Simulation summary

When La4O4SSe2 [Amm2] is calculated with r2SCAN + spin-orbit coupling, the Seebeck coefficient at zero doping and T = 900 K is -584 μV/K.
When Ba2In6NiRh [R-3m] is calculated with r²SCAN, the DOS at EF is 0.24 per eV per atom.
When C10H24GaN3 [P-1] is calculated with r2SCAN+rVV10, the band gap pressure coefficient is 219 meV/GPa, the computed band-gap deformation potential dE_g/d ln V is -2.29 eV, the computed volume deformation potential of the minimum direct band gap is -2.29 eV and the K is 10.5 GPa.
When Co2FeLa2 [Immm] is calculated with r²SCAN, the ⟨V_Bader⟩(La) is 22.9 Å^3, the ⟨V_Bader⟩(Fe) is 17.7 Å^3 and the ⟨V_Bader⟩(Co) is 18.6 Å^3.
When Cu2Se2Te [C2/m] (wavelength: 555, thickness: 200) is calculated with PBEsol, for the best-conducting or the mean polarisation (remark: above a zero of ε1 at 0.88 eV that is too damped to count), the energy of the first plasmon for the polarisation of highest conductivity or averaged over polarisations is 17.69 eV.
When orthorhombic κ-gallium sesquioxide (nonmagnetic calculation) is calculated with r²SCAN, the mean atomic volume is 10.2 A^3/atom. As measured, Ga2O3 (C2/m) has a volume of 10.44 Å³/atom (273 K, diffraction).
We ran r²SCAN on HfRb4S4 [I-42m] and found that its electron band mass is 0.61 m_e.
When CB electrons in Ba2SiS4 (barium orthothiosilicate) [Pnma] is calculated with HSE06 + spin-orbit coupling, the peak thermoelectric power factor per relaxation time at 300 K is 10 ×10¹⁰ W/(m K² s) and the peak thermoelectric power factor per relaxation time at 600 K is 19 ×10¹⁰ W/(m K² s).
We ran r²SCAN on Pd3CuAg2 [Cmmm] and found that its plasma energy is 6.34 eV, its square root of the mean-square Fermi velocity is 7.65 ×10⁵ m/s, its ρλ is 10.2 ×10⁻¹⁶ Ω m², its minimum plasma frequency is 5.97 eV, its largest principal value of ωp is 6.55 eV and its ρλ product along the best axis is 9.16 ×10⁻¹⁶ Ω m².
When Al2MgRh3 [P-3m1] is calculated with r²SCAN, the ⟨V_Bader⟩(Mg) is 4.7 Å^3, the ⟨V_Bader⟩(Rh) is 21.8 Å^3 and the ⟨V_Bader⟩(Al) is 5.6 Å^3.
We ran r²SCAN on Al4FeMn [P4/mmm] and found that its heat of formation is -0.23 eV/atom.
When I12K2La6Os [P2_1/c] is calculated with r2SCAN+rVV10, the E above hull is 7 meV atom⁻¹, the cohesive energy (E_coh) is 4.08 eV/atom, the theoretical density is 4.85 g/cc and the ΔHf (incl. SOC) is -1.531 eV/atom.
We ran r2SCAN+rVV10 on SnBr4 (tetrabromostannane) [P2_1/c] and found that its energy separation ΔE to the next valence band is 0.00 eV.
We ran PET-OMAD-S (machine-learned potential) on Cu2Ti3 [I4/mmm] (pressurized to 2 GPa) and found that its softest optical mode frequency at q = 0 (negative if unstable) is 151.4 1/cm.
When C9H10NO9Sm [P-1] is calculated with r2SCAN+rVV10, the principal component of the electric field gradient at the nitrogen site is -3.96 ×10²¹ V/m², the (Vxx − Vyy)/Vzz at the N site is 0.55, the N quadrupolar coupling magnitude is 1.96 MHz and the highest-frequency N NQR line is 1.74 MHz.
When a Si dopant on a N site (Si_N) in CaCN2 (calcium carbodiimide) [R-3m] is calculated with r2SCAN with HSE06 band edges (remark: further charges may be stable), the N_unpaired (q = +3) is 0.00, the N_unpaired (q = +1) is 0.00, the N_unpaired (q = 0) is 1 and the N_unpaired (q = -1) is 0.00.
When AlCaNi [Pbcm] is calculated with r²SCAN, the ⟨V_Bader⟩(Ca) is 15.0 Å^3, the ⟨V_Bader⟩(Ni) is 27.3 Å^3 and the ⟨V_Bader⟩(Al) is 14.9 Å^3.
We ran r2SCAN+rVV10 on RhAs2 (rhodium diarsenide) [Pa-3] (nonmagnetic calculation) and found that its mean atomic volume is 17.4 A^3/atom.
We ran r2SCAN+rVV10 with HSE06 band edges on Mg on In's site in CuPt-ordered In2AsP [R3m] (site 3a at 0 0 0.5) and found that its E(-1/0) - E_VBM is 0.02 eV and its E_CBM - E(-1/0) is 0.81 eV.
We ran r²SCAN on B20 AlPd ((001) plane strained biaxially by +1%) (remark: without LO-TO splitting) and found that its highest phonon wavenumber at q = 0 (without LO–TO splitting) is 336 1/cm.
When FePd8Pt2 [C2/m] is calculated with r²SCAN, the maximum ρλ over the transport axes is 11.8 ×10⁻¹⁶ Ω m² and the spin polarisation of the current is 37 %.
We ran r2SCAN+U on FO7U3 [Amm2] and found that its highest spin moment in any atom-centred sphere is 0.89 μB.
We ran HSE on γ-CuBr [F-43m] (on the r2SCAN structure) and found that its computed electronic band gap is 2.20 eV. Experiment gives it a band gap of 3.0 eV (zincblende, direct, approximate).
When AuIrTe2 [R-3m] is calculated with r2SCAN+rVV10 (remark: has imaginary modes; without LO-TO splitting), the highest phonon wavenumber at q = 0 (without LO–TO splitting) is 224 1/cm.